First-principles data

compound  space group  system  method  remark  volume [Å³ per atom]  experiment
Pb<sub>2</sub>CdBeTe<sub>4</sub>  P3m1, #156  -  r²SCAN  -  37  -
tetragonal Ba<sub>2</sub>YTaO<sub>6</sub>  -  -  r²SCAN  -  15  -
ScHf<sub>3</sub>Si<sub>4</sub>  Pm, #6  -  r²SCAN  -  17  -
Li<sub>2</sub>CaMoF<sub>8</sub>  I-4, #82  -  r²SCAN+U  -  11  -
SnZrO<sub>3</sub>  P4mm, #99  -  MACE-MPA-0+D3(BJ) (machine-learned potential)  -  15  -
cubic Cs<sub>2</sub>AgBiBr<sub>6</sub>  -  -  PBEsol  -  35  -
Mn<sub>4</sub>Co<sub>8</sub>ZnIn<sub>3</sub>  Pm-3m, #221  -0.5% equibiaxial strain in (110)  r²SCAN  doubtful  13  -
LaNiSb  P6<sub>3</sub>/mmc, #194  -  optB88-vdW  -  24  -
MgCo<sub>4</sub>(P<sub>2</sub>O<sub>7</sub>)<sub>4</sub>  P1, #1  -  r²SCAN+U  -  12  -
NaMoTl<sub>2</sub>F<sub>6</sub>  Fm-3m, #225  -  HSE06  -  17  volume = 16.17 Å³/atom (diffraction)
ScHf<sub>2</sub>Zn<sub>3</sub>  P4/mmm, #123  -  r²SCAN  -  18  -
trigonal Bi<sub>2</sub>Ge<sub>2</sub>Te<sub>5</sub>  -  -  vdW-DF3-opt2  -  31  -
Cd<sub>2</sub>GeSiP<sub>4</sub>  I-4, #82  -  r²SCAN  -  22  -
HfZrTi<sub>2</sub>N<sub>4</sub>  P2/m, #10  -  r²SCAN  -  11  -
Mn<sub>2</sub>Pd<sub>7</sub>Cu<sub>2</sub>  Imm2, #44  -  r²SCAN  -  15  -
AgCrZrS<sub>4</sub>  P2/m, #10  -  r²SCAN  -  20  -